| formula | space group | system | method | result | experiment |
|---|---|---|---|---|---|
| Y2Pt4Al3 | Cmce | - | r2SCAN meta-GGA | states at the Fermi level 0.48 per eV per atom | - |
| Fm-3m NbC(100) on Pm-3n W(100) | - | - | r2SCAN+rVV10 | work of separation 3.95 J/m²; shortest distance across 2.22 Å; contact potential -1.46 eV | - |
| Pb₄Fe₃O₈Cl | P4/mmm | at 6 gigapascals | mBEEF | density of states within about 0.4 eV of the Fermi level 0.186 states/eV per atom; spin polarisation near the Fermi level -68.97 %; largest spin moment on one atom 4.102 μB | Pb4Fe3O8Cl (P4/mmm): ordered moment = 3.94 μB (for Fe, at 10 K, by neutron diffraction, on a powder) |
| KCu₂Sc₃Se₆ | C2/m | - | HSE06 hybrid DFT | calculated band gap 1.51 eV | - |
| MgZrTa | Cmme | - | PET-OMAD-S (machine-learned potential) | shear modulus (Hill average) 25.41 GPa; Young's modulus (Hill average) 68.67 GPa; Poisson's ratio (Hill average) 0.351; longitudinal speed of sound in a polycrystal 3.697 km/s; transverse speed of sound in a polycrystal 1.772 km/s; elastic Debye temperature 217.5 K | - |
| GeV₁₆S₂₄ | P1̄ | - | r2SCAN, for its lowest face | surface energy 0.15 J/m²; work function 5.25 eV | - |
| Sr₂Cu₆GaAl | R3̄m | - | r2SCAN meta-GGA | states at the Fermi level per eV per atom of its element (Sr 4d) 0.55; states at the Fermi level per eV per atom of its element (Cu 3d) 0.11; states at the Fermi level per eV per atom of its element (Ga 4s) 0.035; states at the Fermi level per eV per atom of its element (Ga 4p) 0.68; states at the Fermi level per eV per atom of its element (Al 3p) 0.80 | - |
| AcNp₂F₁₁ | Ibam | - | r2SCAN+U | sizes of spin moments (with spin-orbit coupling, Np) 2.46 μB | - |